In experiments on ScPt (Pm-3m), the volume is 17.45 Å³/atom (diffraction). Within PBE, B2 ScPt is found to have a volume of 18.1 Å³/atom.
Experiment gives V (Im-3m) a volume of 13.88 Å³/atom (diffraction). V (Im-3m) was studied in EAM (force field), where its volume equals 13.9 Å³/atom.
La2PtO2 (I4/mmm) was studied in HSE06, where its volume equals 20.2 Å³/atom.
BaSiO3 (P212121) was studied in r2SCAN, where its volume equals 16.1 Å³/atom.
Cs2CrSnCl6 (I4/mmm) was studied in r2SCAN+rVV10, where its volume equals 29.0 Å³/atom.
Within rev-vdW-DF2, YH2Se2Br (P21/m) is found to have a volume of 21.2 Å³/atom.
Lu3O4Cl (Cmcm) was studied in r2SCAN, where its volume equals 16.1 Å³/atom.
When LaGa2 (P6/mmm) is measured, the volume is 23.79 Å³/atom (diffraction). LaGa2 (P6/mmm) was studied in PBEsol, where its volume equals 23.1 Å³/atom.
Li2RhSi2 (I4/mmm) was studied in r2SCAN, where its volume equals 13.6 Å³/atom.
Within PBE, YCo2B2C (I4/mmm) is found to have a volume of 10.7 Å³/atom.
Measurements on unstrained NaNCO (R3m) find a volume of 13.93 Å³/atom (diffraction). NaNCO (R3m) ((0001)-plane biaxial strain: -1%) was studied in SevenNet-0 (machine-learned potential), where its volume equals 14.5 Å³/atom.
In experiments on K2Te (Fm-3m), the volume is 45.15 Å³/atom (diffraction). K2Te (Fm-3m) was studied in PBEsol, where its volume equals 44.3 Å³/atom.